First-principles data

Calculations on La5MgCo2 (space group Immm, orthorhombic) with DFT (r2SCAN) (remark: elastically unstable) yield a density of 5.97 g/cm³.

Calculations on (ClO2)GeF5 (space group C2221, orthorhombic) with DFT (r2SCAN) yield a powder d of 2.67 pm/V, a largest d with pump and harmonic polarised alike of 3.64 pm/V and a Miller ratio of 0.844 pm/V.

Calculations on B8 AlP (at 2 GPa) with optB88-vdW yield a lowest optical phonon at the zone centre (negative if imaginary) of 166.0 cm⁻¹.

Calculations on AgIn2Po3I (space group Cm) with r2SCAN+rVV10 yield a nearest neighbours (Ag–Po) of 2.80 Å, a nearest neighbours (In–I) of 2.81 Å and a nearest neighbours (In–Po) of 2.86 Å.

Calculations on Mn2Au6Ga (space group P42/mnm, tetragonal) with DFT (r2SCAN) yield a states at the Fermi level of 0.32 per eV per atom.

Calculations on SrRhAsF (space group P4/nmm, tetragonal) with DFT (r2SCAN) yield a magnetisation of 0.055 T and a spin polarisation at Fermi level of 34 %.

With DFT (r2SCAN), we obtain for CoPd2Sn3Te3 (space group Pca21, orthorhombic) a shear modulus of 38 GPa and a Young's modulus of 100 GPa.

As measured, MoSi2 (I4/mmm) has a volume of 13.42 Å³/atom (diffraction). Calculations on MoSi2 (space group P6222, hexagonal) with DFT (r2SCAN) yield a volume of 13.3 Å³ per atom.

Calculations on Ag2TeSe (space group Cm) with r2SCAN with spin–orbit coupling (remark: The undoped crystal's own electrons and holes change the coefficient by 10 μV/K or more up to 10²¹ per cm³ at 300 K, up to 10²¹ at 600 K and up to 10²¹ at 900 K, and the second set's often at heavier doping and lower temperature too. Those values, of which some even have their sign reversed, hang on the overlap, and on giving electrons and holes the same relaxation time. r2SCAN can close a real gap. HSE06 gives these bands no gap) yield a undoped Seebeck coefficient (300 K) of -10 μV/K, a undoped Seebeck coefficient (600 K) of -19 μV/K and a undoped Seebeck coefficient (900 K) of -25 μV/K.

Calculations on PdSb2S4 (space group P21/c, monoclinic) with r2SCAN+rVV10 yield an electrons per atom (filled shells, Pd 4d) of 8.9, a band centre from the valence band top (filled shells, Pd 4d) of -2.91 eV, an electrons per atom (filled shells, Sb 5s) of 1.8, a band centre from the valence band top (filled shells, Sb 5s) of -8.60 eV, an electrons per atom (filled shells, Sb 5p) of 2.4 and an electrons per atom (filled shells, S 3p) of 4.5.

With DFT (r2SCAN), we obtain for HfZrCu3 (space group Cmcm, orthorhombic) a net spin moment (with spin-orbit coupling) of 0.24 μB per formula unit.

Calculations on CaPdZnGe2 (space group I-4m2, tetragonal) with DFT (r2SCAN) yield a permittivity at 633 nm (ε1) of 1.4 and a permittivity at 633 nm (ε2) of 15.

With r2SCAN with spin–orbit coupling, we obtain for holes in AgCuAl2S4 (space group I-42m) a Seebeck coefficient at 600 K (doping 1e+18 per cm³) of 728 μV/K, a Seebeck coefficient at 600 K (doping 1e+19 per cm³) of 530 μV/K, a Seebeck coefficient at 600 K (doping 1e+20 per cm³) of 336 μV/K and a Seebeck coefficient at 600 K (doping 1e+21 per cm³) of 166 μV/K.

Calculations on GaGeSb (space group R-3m, rhombohedral) with PET-OMAD-S (machine-learned potential) yield an energy of formation of 0.00 eV per atom.

Calculations on Hg2MoF5 (space group C2/m) with r2SCAN+U yield a plasma frequency of 1.36 eV, a rms Fermi velocity of 2.52 ×10⁵ m/s, a resistivity times mean free path of 96.1 ×10⁻¹⁶ Ω m², a lowest plasma frequency of 0.31 eV, a highest plasma frequency of 2.05 eV and a resistivity times mean free path along best axis of 59.3 ×10⁻¹⁶ Ω m².

Calculations on the Bi2TeO6(110)/Nd2O2S(0001) interface with r2SCAN+rVV10 yield a work of separation of 1.26 J/m², a shortest distance across of 1.96 Å and an interface dipole of 0.58 eV.

With DFT (r2SCAN), we obtain for Ta2V2CN3 (space group Pmm2, orthorhombic) an energy of formation of -0.89 eV per atom.

With BLYP, we obtain for MnReIr8 (space group P4/m) (spins parallel) a calculated band gap of 0.00 eV.

Calculations on RuBr2F6 (space group P-1, triclinic) with r2SCAN+rVV10 yield a mean Bader charge (Ru) of 2.53 e, a mean Bader charge (Br) of 0.43 e and a mean Bader charge (F) of -0.56 e.

Calculations on Nb2NiB3 (space group Fmmm, orthorhombic) with DFT (r2SCAN) yield a mean interband ε2 from 800 to 2500 nm of 36.

Calculations on an interstitial hydrogen atom (H_i) in β-SrCN2 (space group R-3m, rhombohedral) with hybrid DFT (HSE06) yield a transition level above valence band (+1/-1) of 2.70 eV and a transition level below conduction band (+1/-1) of 1.68 eV.

With r2SCAN+rVV10 with HSE06 band edges, we obtain for P63/mmc BN(0001) on P-3m1 SrZn2As2(0001) a valence offset (film less substrate) of -2.38 eV and a conduction offset (film less substrate) of 2.05 eV.

With DFT (r2SCAN), we obtain for a neutral calcium vacancy defect (VCa) in Ca2Au9Zn2Sn (space group C222, orthorhombic) (μ_Ca at the Ca-rich limit) a defect formation energy of 3.16 eV.

With PET-OMAD-S (machine-learned potential), we obtain for SrPd2P4 (space group I4/mmm, tetragonal) an elastic constant C44 of 33.12 GPa, a Poisson's ratio (Hill average) of 0.325, a longitudinal speed of sound in a polycrystal of 5.443 km/s, a transverse speed of sound in a polycrystal of 2.772 km/s and an elastic Debye temperature of 346.5 K.

Calculations on MgGa2TiO6 (space group R3) with hybrid DFT (HSE06) yield a calculated least direct gap of 5.20 eV and a calculated band gap with spin-orbit coupling of 5.08 eV.

Calculations on AlN(10-10) with a VPt overlayer with r2SCAN with HSE06 band edges (remark: this method failed its lab check) yield an electron barrier of 2.84 eV and a hole barrier of 2.77 eV.

With DFT (r2SCAN), we obtain for Ca2Mg2Cu (space group Ibam, orthorhombic) a volume of 26.7 Å³ per atom.

In the lab, Cu2CoSnS4 (I-42m) shows a density of 4.577 g/cm³ (tetragonal, calculated from lattice parameters, X-ray). Calculations on Cu2CoSnS4 (space group I-42m, tetragonal) with DFT (r2SCAN) yield an energy above hull of 0.0 meV/atom, a density of 4.63 g/cm³ and a formation energy with spin-orbit coupling of -0.465 eV/atom.

Calculations on CsMnSb (space group P4/nmm, tetragonal) with DFT (r2SCAN) yield a mean field temperature of 702 K, a Curie Weiss temperature of -1170 K, a magnon bandwidth of 76 meV and a slowest magnon speed of 7.6 km/s.

Calculations on the O 1s core level of Pb5As3O9Cl (space group P63/m, hexagonal) with hybrid DFT (HSE06) yield a binding energy from the valence band top of 527.39 eV.

With r2SCAN+rVV10, we obtain for Ca8As5P (space group I-4) a volume of 24.8 Å³ per atom.

Calculations on CaV5O7 (space group P21/c, monoclinic) with r2SCAN+U yield an elastic constant (C11) of 259 GPa, an elastic constant (C12) of 149 GPa, an elastic constant (C13) of 127 GPa, an elastic constant (C22) of 243 GPa, an elastic constant (C23) of 122 GPa and an elastic constant (C33) of 322 GPa.